{"formula": "PtCuAl3", "sg": "P3m1", "xc": "GGA-PBE", "theoretical E_gap [eV]": 0.00}
{"formula": "−1%-strained GaSb with one Tl atom knocked off its site", "xc": "PBEsol Born-Oppenheimer dynamics with relativistic knock-on kinematics", "threshold electron energy for displacement [keV]": 462}
{"formula": "hexagonal BeHfSi", "sg": "P6_3/mmc, No. 194", "xc": "PET-OMAD-S (machine-learned potential)", "bulk elastic modulus [GPa]": 144}
{"formula": "Co3Fe6Ga3O16", "sg": "Pm", "case": "transition: Curie", "xc": "r2SCAN+U fit to orders, Monte Carlo", "Curie temperature from exchange parameters fitted to energies of magnetic configurations [K]": 126}
{"formula": "rhombohedral ZrVC", "sg": "R3m, No. 160", "xc": "GGA-PBEsol", "wavenumber of the lowest-lying optical phonon at the Brillouin zone centre (negative if imaginary) [cm⁻¹]": 223.2, "ρab (phonon-limited, 300 K) [uOhm cm]": 30.46, "phonon resistivity ρph parallel to c at T = 300 K [uOhm cm]": 29.47, "λe-ph": 0.501, "electron mean free path λ (300 K) [nm]": 3.311}
{"formula": "cubic Cu2NiSn", "sg": "F-43m, No. 216", "xc": "r2SCAN meta-GGA", "formation energy [eV atom⁻¹]": -0.01, "measured": "Cu2NiSn (alloy, Fm-3m): formation enthalpy = -56.39 kJ/mol (298 K, tin solution drop calorimetry)"}
{"formula": "tetragonal BaMg(OH)4", "sg": "P4/nmm, No. 129", "xc": "r2SCAN meta-GGA", "volume per atom [Å³/atom]": 13.8}
{"formula": "trigonal ordered Hf0.5Ti0.5N", "sg": "P-3m1, No. 164", "case": "(10-10) surface plane, film thickness 7.9 Å", "xc": "r2SCAN meta-GGA", "N(E) within ~0.2 eV of EF [states/eV per atom]": 0.370}
{"formula": "Sr2GeTeSe3", "sg": "Ama2", "xc": "HSE06 hybrid DFT", "theoretical smallest direct gap [eV]": 2.33}
{"formula": "tetragonal Ti2VCN2", "sg": "I4mm, No. 107", "xc": "r2SCAN meta-GGA", "N(E) within ~0.2 eV of EF [states/eV per atom]": 0.437, "direction-averaged ωp [eV]": 5.600, "basal-plane Drude plasma energy ħω_p [eV]": 6.414, "ħω_p,c [eV]": 3.435, "direction-averaged ρλ [10⁻¹⁶ Ω m²]": 8.043, "basal-plane ρλ [10⁻¹⁶ Ω m²]": 6.333}
{"formula": "Na2GeTeO6", "sg": "P-31c", "xc": "r2SCAN meta-GGA", "formation energy [eV atom⁻¹]": -1.69}
{"formula": "monoclinic LaThPS3", "sg": "Pc, No. 7", "xc": "r2SCAN meta-GGA", "crystal density [g/cc]": 5.99, "cohesive energy [eV atom⁻¹]": 5.66}